First-principles data

crystal, space group, system, method, result, experiment
HfCo7, P4/mmm, -, DFT-r2SCAN, resistivity–mean free path product along the worst axis 20.4 ×10⁻¹⁶ Ω m²; transport spin polarization 5 %, -
Ce4O3Cl4, Pmm2, -, r2SCAN+U shifted to the HSE06 gap, "calculated absorption onset energy minus bandgap 0.36 eV; photon energy at which the direct absorption coefficient reaches 10 μm⁻¹ 1.67 eV; α at 589 nm (direct transitions only) 4.2 per μm; ideal solar cell efficiency η (thickness L = 0.5 μm, direct absorption) 22.1 %", -
SrAg2SnS4, I222, electrons, HSE06 + SOC, Seebeck coefficient α for a doping density of 1e+18/cm³ at 300 K -340 μV K⁻¹; Seebeck coefficient α for a doping density of 1e+19/cm³ at 300 K -158 μV K⁻¹; Seebeck coefficient α for a doping density of 1e+20/cm³ at 300 K -44 μV K⁻¹, -
CoFeAlO4, P41, -, r2SCAN+U, magnetic moment per atom 1.14 μB per atom, "CoFeAlO4 (spinel, Fd-3m): saturation moment per atom 0.133 μB (0 K)"
Sn3Pb5, P-43m, -, PET-MAD-S 1.6 (machine-learned potential), polycrystalline shear wave velocity 1.378 km s⁻¹; Debye temperature (elastic) 135.5 K, -
Hf3Zr3CuSb2, P-62m, -, DFT-r2SCAN, average Bader volume per Hf atom 19.5 Å^3; average Bader volume per Zr atom 17.1 Å^3; average Bader volume per Cu atom 20.6 Å^3; average Bader volume per Sb atom 30.2 Å^3, -
cubic perovskite KZnF3, -, -, LAK, isotropic shear modulus 40.1 GPa; E (polycrystalline average) 105 GPa; ν_iso 0.302; C11 152 GPa; C12 55.7 GPa; C13 55.7 GPa, "shear modulus 39.2 GPa (cubic perovskite, 295 K, Hill average of measured single-crystal elastic constants, ultrasonic pulse), Poisson's ratio 0.289 (cubic perovskite, 295 K, Hill average of measured single-crystal elastic constants, ultrasonic pulse), C11 134.5 GPa, C12 52.7 GPa"
BaPbCdO2Br2, Cm, -, r2SCAN+rVV10, average volume per atom 24.1 A^3/atom, -